Simulation summary

## Mo1 Se1 Te1 (P-3m1, trigonal)
r²SCAN+D4 results
cell volume per atom: 23.2 Å^3/atom

## Cr4 Fe9 Mg3 O24 (P1, triclinic)
r2SCAN results
cell volume per atom: 10.3 Å^3/atom

## tetragonal γ-LiAlO2
r2SCAN results
cell volume per atom: 10.4 Å^3/atom
measured: volume 10.43 Å³/atom (345 K, diffraction)

## Cl2 N1 P1 (P3121, trigonal)
r²SCAN+D4 results
cell volume per atom: 23.1 Å^3/atom
measured: Cl2 N1 P1 (Pnma): volume 22.48 Å³/atom (120 K, diffraction)